Task: estimate the HSE result for a fluorine substitutional on oxygen paired with an antimony substitutional on germanium in rutile germanium oxide.
Answer: μ_spin(q = +2) 0 Bohr magnetons and μ_spin(q = 0) 0 Bohr magnetons

Task: estimate the HISS+SOC result for SrMgAg2In2 in P-3m1.
Answer: average volume per atom 25.2 Å³/atom

Measurements on AlRu (Pm-3m) find a band gap of 0 eV (metallic, no gap).
Q: What does vdW-DF3-opt2 give for CsCl-type AlRu?
A: The calculated electronic band gap is 0.00 eV.

Task: estimate the r²SCAN result for Zr4ZnO2 in Cmcm.
Answer: rigidity modulus 79.3 GPa, E-modulus 205 GPa, negative ratio of transverse to axial strain 0.29, density 7.10 g cm⁻³, bulk modulus −V(∂P/∂V) 161 GPa and universal anisotropy index A^U 0.33

Task: estimate the r²SCAN result for Pd12CuBi3 in P4/mmm.
Answer: DOS at the Fermi level (SOC included) 0.46 per eV per atom

Task: estimate the r²SCAN result for ScHf2Ir4Zn in R-3m.
Answer: dip position in the reflection spectrum 500 nm and reflectance at the dip 39 %

Q: What does r²SCAN give for Zr2NiC in Cmcm?
A: The unscreened plasma energy of the conduction electrons is 4.00 eV, the minimum Drude plasma frequency over polarization directions is 2.34 eV, the first (lowest) plasmon energy is 16.88 eV, the percentage of solar radiation absorbed by an opaque slab is 48 %, the daylight transmittance of a 10 nm film is 22 % and the width of the hyperbolic frequency range is 0.00 eV.

Q: What does r2SCAN+rVV10 give for Ca7Bi3N2 in Cmmm?
A: The average volume per atom is 24.7 Å³/atom.

Q: What does r²SCAN give for In3GaB2P6 in P3m1?
A: The frequency of the lowest Γ-point optical mode (negative values denote imaginary frequencies) is 39.47 1/cm.

Q: What does r²SCAN give for Ca3NbO6 in P2_1/c (remark: has imaginary modes; without LO-TO splitting)?
A: The maximum zone-center phonon frequency (no LO-TO splitting) is 724 1/cm.

Q: What does GGA-PBEsol give for TiSiC2 in P-4m2 (pressure: 15 GPa)?
A: The average volume per atom is 10.9 Å³/atom.

Q: What does r²SCAN give for Sc3Cu3GeSi2 in P-62m?
A: The rigidity modulus is 79.1 GPa, the E-modulus is 194 GPa, the negative ratio of transverse to axial strain is 0.22, the density is 5.34 g cm⁻³, the bulk modulus −V(∂P/∂V) is 116 GPa and the universal anisotropy index A^U is 0.18.